Computed values

ordered Mg0.5Zn0.5O in R3m, #160 by LDA → theoretical smallest direct gap 1.659 eV; vs experimental value: Mg0.5Zn0.5O (alloy, P63mc): band gap = 4.5 eV (film)
Au2 Nb2 Ta1 in I4/mmm, #139 by r2SCAN → states at the Fermi level 0.69 per eV per atom
Ga1 Sn1 Sr4 in C2/c, #15 by r2SCAN → mean Bader basin volume (Sr) 27.4 Å³, mean Bader basin volume (Ga) 56.8 Å³, mean Bader basin volume (Sn) 76.7 Å³
Ga3 Hf1 Ni12 in P4/mmm, #123 by r2SCAN → bulk modulus 202 GPa
F4 H2 K1 Tl1 in I422, #97 by r2SCAN → shear modulus 10.3 GPa, Young's modulus 27.8 GPa, Poisson ratio 0.35, density 4.62 g/cm³, hydrostatic bulk modulus 31.9 GPa, universal anisotropy index 0.90
Cl6 Ti1 Tl1 V1 in C2/c, #15 by r²SCAN+U+rVV10 → hole mass (at 5° from [101]) 11 m_e, hole mass (at 29° from a) 32 m_e
Fe9 O24 Ti7 in P1, #1 by HSE06, on the structure from r²SCAN+U, of the electrons alone, at long wavelengths → birefringence 0.250, refractive index 2.402
C10H5Ag2N3O4 in Cc, #9 by r²SCAN+rVV10 → elastic constant (C44) 26.5 GPa, elastic constant (C55) 37.4 GPa, elastic constant (C66) 21.1 GPa, elastic constant (C15) 41.5 GPa, elastic constant (C25) 11.5 GPa, elastic constant (C35) 24.1 GPa
Cs1 Np1 O8 P2 in P-3, #147, temperature: 300 K by r2SCAN → cubic forces at classical thermal displacements percent of harmonic 15
Fe4 Ni1 Ta1 in F-43m, #216 by r2SCAN → sizes of spin moments (with spin-orbit coupling, Ta) 0.63 μB, sizes of spin moments (with spin-orbit coupling, Fe) 2.45 μB, sizes of spin moments (with spin-orbit coupling, Ni) 0.70 μB, net spin moment (with spin-orbit coupling) 9.16 μB per formula unit
cubic ScF3(110)/cubic CdS(110) by r²SCAN+rVV10 → work of separation 0.863 J/m², shortest distance across 2.36 Å, interface dipole 1.82 eV
Nb2 Se9 in P-1, #2 by HSE06 with spin–orbit coupling → undoped conductivity over relaxation time (900 K) 0.0013 ×10¹⁸ per Ω m s